Computed values

BiCr2O6Y (R3, no. 146) by r2SCAN+U → Pugh ratio (K/G) 1.85, longitudinal sound velocity vL 6.12 km/s, S-wave velocity VS 3.43 km/s, average elastic wave velocity vm 3.82 km/s, Debye temperature θD 504 K, κ_min 1.4 W/m-K
Rb2YScS4 (P-3m1) by r2SCAN+D3(BJ)-ATM → CBM effective mass 0.77 m₀
Ge3NTi5 (P6_3/mcm, no. 193) by r²SCAN → unscreened intraband plasma energy 2.52 eV, minimum unscreened ħω_p over polarizations 2.18 eV, lowest-energy plasmon 17.48 eV, percentage of solar radiation absorbed by an opaque slab 48 %, fraction of daylight transmitted by a 10-nm-thick film 24 %, width of the photon-energy range with hyperbolic dispersion 0.00 eV
CsAgOsBr6 (P312) by r2SCAN+rVV10 → distance to the convex hull 97 meV atom⁻¹, crystal binding energy relative to isolated atoms 3.01 eV per atom, density 4.58 g/cm³, formation energy with SOC -0.636 eV per atom
O9Sr3W2 (R-3c, no. 167) by r²SCAN → electron mass m* in the basal (ab) plane 7.7 m₀, effective electron mass in the c direction 2.2 m₀
Ba2MoNdO6 (C2/m, no. 12) by r2SCAN+U → splitting between the top valence band and the next same-spin band 1.70 eV
Ge2Sn5Si (Cmm2), +1.5% biaxial strain in the (001) plane by GGA-PBEsol → N(E) within ~0.2 eV of EF 0.122 states/eV per atom, strain energy per atom 3.304 meV atom⁻¹, mean in-plane stress σ∥ (positive = tensile) 1.109 GPa
BaCaGe (P4/nmm) by r²SCAN → r2SCAN-calculated gap in the absence of spin-orbit effects 0.24 eV
P63/mmc Sr(10-11) on P63mc AlN(10-10) by r2SCAN+rVV10 with HSE06 band edges (remark: this method failed a lab check: a barrier's change between two metals on one substrate) → n-type Schottky barrier height 2.44 eV, p-type Schottky barrier height 3.21 eV
KCu2H3P2O8F2 (C2/m) by r2SCAN+U → calculated electronic band gap 2.48 eV
Mg6NiO8 (Fm-3m, no. 225) by r2SCAN+U → second-order elastic constant C11 297 GPa, second-order elastic constant C12 84.3 GPa, second-order elastic constant C44 123 GPa
Cu2MgSSe3Si (Cm, no. 8), phosphorus-for-silicon substitution, under the most favorable growth conditions for the defect by r2SCAN with HSE06 band edges → defect formation energy at mid-gap 2.06 eV
LiO2V (C2/m, no. 12), temp. 300 K by r2SCAN+U → lattice thermal conductivity along the a axis within a single 100 nm grain 10 W/m-K, κL ∥ b (within one 100 nm grain) 11 W/m-K, phonon thermal conductivity in the c direction inside one 100 nm grain 4.8 W/m-K
GdYb2VO6 (C2/m) by r2SCAN+U → magnetisation μ0M 0.64 T, spin polarization ratio at the Fermi level 100 %
Cs2Cu2Se4Ti (P4_2/mcm, no. 132) by r2SCAN+rVV10 → distance to the convex hull 0.0 meV atom⁻¹, crystal binding energy relative to isolated atoms 3.99 eV per atom, density 5.20 g/cm³
3R-Cl2Zr by r2SCAN+rVV10 → mean atomic volume 21.4 Å³ per atom [measured: volume = 21.33 Å³/atom (diffraction)]
Al3Mg2Na3S10Zn2 (I-42d, no. 122) by r²SCAN → ΔEf -1.34 eV per atom
CsCl-type HoRh(110)/hexagonal ruthenium(10-11) stack, coincidence cell 3 by r2SCAN+rVV10 → work of interfacial separation 4.14 J m-2, smallest cross-interface atomic separation 2.56 angstrom, work function difference (HoRh minus Ru) -1.24 eV
AlMg4 (Immm, no. 71), (015) facet by r2SCAN+rVV10 → work function Φ 3.83 eV
Al2BiSb (I-42d, no. 122), bismuth vacancy by r2SCAN+rVV10 with HSE06 band edges (remark: further charges may be stable) → ε(-1/+1) − Ev 0.47 eV, Ec − ε(-1/+1) 0.80 eV, ε(-3/-1) − Ev 0.74 eV, Ec − ε(-3/-1) 0.53 eV
Hg3Sn3Se4Te2 (C2/m) by PET-OMAD-S (machine-learned potential) (remark: without LO-TO splitting) → highest phonon wavenumber at q = 0 (without LO–TO splitting) 143 cm⁻¹
Se-As-Si glass (31 at.% As and 13 at.% Si, balance Se) by r2SCAN+rVV10 (remark: a learned potential made the glass; this method failed its lab check; its conductivities tend to be low) → vibrational thermal conductivity at 100 K in the Allen–Feldman model 0.125 W/m-K, vibrational thermal conductivity at 150 K in the Allen–Feldman model 0.133 W/m-K, vibrational thermal conductivity at 200 K in the Allen–Feldman model 0.137 W/m-K, vibrational thermal conductivity at 250 K in the Allen–Feldman model 0.139 W/m-K, vibrational thermal conductivity at 400 K in the Allen–Feldman model 0.141 W/m-K, vibrational thermal conductivity at 500 K in the Allen–Feldman model 0.142 W/m-K
MoPd8 (I4/mmm, no. 139) by r²SCAN → shear modulus 69.3 GPa, modulus of elasticity in tension 187 GPa, ν 0.35, density 11.8 g/cm³, B 201 GPa, elastic anisotropy index Aᵁ 0.89
U2OsAl3 (P63/mmc) by r²SCAN → average on-site force constant of U 120 N/m, average on-site force constant of Os 149 N/m, average on-site force constant of Al 134 N/m
CuF6Sr2 (Pba2, no. 32) by r²SCAN → magnetisation μ0M 0.086 T
CaMn2As2 (P-3m1) by r²SCAN → electron DOS effective mass 2.9 m₀, Nc at 300 K 1.3e+20 cm⁻³, energy offset of the next same-spin conduction band 0.83 eV, valence-band hole effective mass 0.46 m₀, effective hole mass for density of states calculations 0.88 m₀, effective valence band density of states (300 K) 2.1e+19 cm⁻³
62.5Si3N4·37.5AlN glass by r2SCAN+rVV10 (remark: a learned potential made the glass) → density 3.06 g/cm³
orthorhombic FeAl6(100)/tetragonal silver indium sulfide (101) stack by r2SCAN+rVV10 (remark: this method failed a lab check: work of separation) → work of interfacial separation 1.40 J m-2
Ca2Sn2Bi3 (C2/m) by r2SCAN+rVV10 → optical absorption per unit volume of a small spherical particle in water between 400 and 700 nm 10 μm²/μm³, optical absorption per unit volume of a small spherical particle in water between 700 and 1350 nm 3.1 μm²/μm³
Au4Ba3Sb4 (Immm, no. 71), Sb-121 Moessbauer spectrometry by r2SCAN+rVV10 → average isomer shift relative to InSb -0.60 mm/s
Ba2AuAl4Si3 (P-4m2) by r²SCAN → average Bader charge of Ba 1.20 e, average Bader charge of Au -2.01 e, average Bader charge of Al 1.41 e, average Bader charge of Si -2.00 e
CaHI (P4/nmm, no. 129) by r2SCAN+rVV10 → hydrogen 1s occupation number per atom 1.7, centroid of the occupied H 1s PDOS (E_VBM = 0) -1.93 eV, iodine 5p occupation number per atom 5.7, centroid of the occupied I 5p PDOS (E_VBM = 0) -1.58 eV